Computed values

When Ca2BeMnO5 [Cmc21, No. 36] is calculated with r²SCAN+U, the effective density of states in the valence band at room temperature is 6.6e+19 cm^-3, the spacing between the uppermost valence band and the next one of like spin is 0.00 eV and the energy spacing ΔE between the α- and β-spin valence-band tops is 0.12 eV.

We ran r²SCAN on the (001) facet of SrPO3F [P21/c, No. 14] (6.9 Å thick film) and found that its γ_surf is 0.36 J/m^2.

When C7H2N2S2F3 [P-1, No. 2] (gap: HSE06, wavelength: 589, thickness: 500) is calculated with r²SCAN with independent particles and HSE06's gap, the optical absorption coefficient α at 589 nm is 0.31 per μm, the photovoltaic efficiency limit for an absorber thickness of 500 nm is 14.3 % and the electronic contribution to the relative permittivity at the independent-particle level is 4.27.

When Sc5ZrZn4 [P4/mmm, No. 123] is calculated with r²SCAN, the Sc 3d partial density of states at the Fermi level per eV per Sc atom is 1.11, the Zr 4d partial density of states at the Fermi level per eV per Zr atom is 1.28 and the Zn 3d partial density of states at the Fermi level per eV per Zn atom is 0.019.

We ran r²SCAN on Ni12Pt2Si7 [P-6, No. 174] and found that its total DOS at the Fermi energy calculated with SOC is 0.38 per eV per atom and its SOC-corrected cohesive energy is 5.15 eV/atom.

We ran a model fitted to full electron-phonon transport (PBEsol, on bands fitted to HSE06's, with spin-orbit coupling) on ordered In0.25Al0.75Sb [P-43m, No. 215] and found that its maximum n-type power factor (direction-averaged, from a model fitted to full matrix elements) is 18 μW/(cm K²).

When YSc4Se5 [Immm, No. 71] is calculated with r²SCAN, the shear modulus μ is 43.1 GPa, the Young's modulus is 111 GPa, the Poisson coefficient is 0.29, the theoretical density is 5.22 g/cm³, the hydrostatic bulk modulus is 86.8 GPa and the universal elastic anisotropy index is 2.3.

When La3Pt [Cmcm, No. 63] is calculated with r²SCAN, the total magnetic moment per atom is 0.01 Bohr magnetons per atom.

When antifluorite Na2S [Fm-3m] is calculated with r²SCAN shifted to the HSE06 gap, the direct absorption edge (α = 10 μm⁻¹) is 4.24 eV, the optical absorption coefficient for vertical transitions at a wavelength of 589 nm is 0.00 per μm and the limiting efficiency of a 0.5-micrometre-thick solar cell based on the direct absorption spectrum is 1.1 %.

When RbCu3Se2 [P-3m1] is calculated with r²SCAN (remark: doubtful: two programs disagree under PBEsol), the c is 6.778 Å.

When Sc2InN [Cmcm] is calculated with r²SCAN, the atomic volume is 16.9 Å³/atom.

When LiMnO(AsO4) [P-1] (at 300 K) is calculated with r²SCAN+U, the cubic anharmonic force as a percentage of the harmonic force at classical thermal displacements is 15, the four-phonon share of heat-carrying phonon scattering in per cent is 11 and the 100 × κC/(κP + κC) is 8.

When AgCdScSe3 [Cm, No. 8] is calculated with r²SCAN+D3(BJ)-ATM, the E_f is -0.98 eV/atom.

We ran HSE on Li4LuSc3Te8 [C2/m] and found that its computed energy band gap is 1.26 eV.

We ran r²SCAN on CaEuRh2In4 [Amm2, No. 38] and found that its N(EF) is 0.60 per eV per atom.

When Hf3PdCu2Al3 [P-62m, No. 189] is calculated with r²SCAN (remark: metallic, and in good metals electrons carry most of the heat), the Pugh's ratio B/G is 1.81, the longitudinal wave speed cL is 5.18 km/s, the transverse sound velocity is 2.92 km/s, the average elastic wave velocity vm is 3.25 km/s, the Debye temperature (ΘD) is 380 K and the minimum lattice thermal conductivity κ_min is 0.95 W/m·K.

We ran r²SCAN on SrLaMgNbO6 [I-4, No. 82] and found that its 2p orbital population per O atom (occupied states) is 5.0 and its band center ε_2p − E_VBM of occupied O states is -1.75 eV.

We ran GGA-PBEsol on Cs2PtI6 [Fm-3m, No. 225] ((111) in-plane biaxial strain of -0.75%) and found that its average electron effective mass is 0.31 m_e.

We ran DFT-LDA on MgHfAgZn [F-43m, No. 216] and found that its lowest Γ-point phonon frequency excluding acoustic modes (imaginary reported as negative) is 121.8 1/cm.

We ran r²SCAN+U on NpO(SO4) [C2/c, No. 15] and found that its E_f is -2.43 eV/atom.

When a neutral vacancy on the O sublattice (V_O) in Nb4O5 [P42/nmc, No. 137] (2a site (0.75, 0.25, 0.75), O-rich conditions) is calculated with r²SCAN, the formation energy of the unrelaxed defect is 4.61 eV and the ΔM_tot is 0.0 Bohr magnetons.

When Ga2Se2Te [R3m, No. 160] is calculated with optPBE-vdW, the atomic volume is 25.0 Å³/atom. In experiments on Ga2Se2Te (I41md), the volume is 28.26 Å³/atom (diffraction).

When the (110) facet of NbNi [P4/mmm, No. 123] (9.6 Å thick film) is calculated with v2-sregTM, the work function Φ is 4.14 eV.

When fcc La [Fm-3m, No. 225] is calculated with r²SCAN, the E_f is 0.01 eV/atom.

When the (001) surface of Mn3O4 [I41/amd] (ending in half a plane of Mn over Mn2O4) is calculated with r²SCAN+U, the outward relaxation of surface Mn atoms relative to the slab center is -0.90 Å.

We ran r²SCAN on K3Sr(PO4)2 [C2/m, No. 12] and found that its spacing between the uppermost valence band and the next one of like spin is 0.00 eV.

When electrons in the conduction band of Engel's salt (KMgH9C2O10) is calculated with r²SCAN with spin–orbit coupling, the Seebeck coefficient at room temperature and a carrier concentration of 1e+18 cm⁻³ is -425 uV/K, the Seebeck coefficient at room temperature and a carrier concentration of 1e+19 cm⁻³ is -233 uV/K and the Seebeck coefficient at room temperature and a carrier concentration of 1e+20 cm⁻³ is -79 uV/K.

When La3SnO [Pm-3m, No. 221] is calculated with r²SCAN (remark: without LO-TO splitting), the highest phonon wavenumber at q = 0 (without LO–TO splitting) is 341 1/cm.

When FeC2O4·2H2O [C2/c, No. 15] is calculated with r²SCAN+U+rVV10 shifted to the HSE06 gap, the long-wavelength index of refraction is 1.65, the optical dielectric constant is 2.71, the optical constant n at 589 nm is 1.67, the birefringence in the long-wavelength limit is 0.278, the Δn(589 nm) is 0.300 and the νd is 39.

When the (001) facet of C12H12CdI2N6 [P-1, No. 2] (outermost layer I, subsurface Cd, from the bulk band edges) is calculated with r²SCAN+rVV10, the surface electron affinity is 5.09 eV.

We ran r²SCAN on the (100) surface of Ga(SO4)F [P-1] (ending in half a plane of O over S, half a plane of O and O) and found that its offset of occupied surface levels above the VB edge is 1.12 eV and its scalar surface stress ½ Tr f (positive if tensile) is 0.8 N/m.

When electrons in 2H-AgGaO2 [P63/mmc] is calculated with HSE06 with spin–orbit coupling, the Seebeck coefficient at 900 K and a carrier concentration of 1e+18 cm⁻³ is -515 uV/K, the Seebeck coefficient at 900 K and a carrier concentration of 1e+19 cm⁻³ is -319 uV/K and the Seebeck coefficient at 900 K and a carrier concentration of 1e+20 cm⁻³ is -140 uV/K.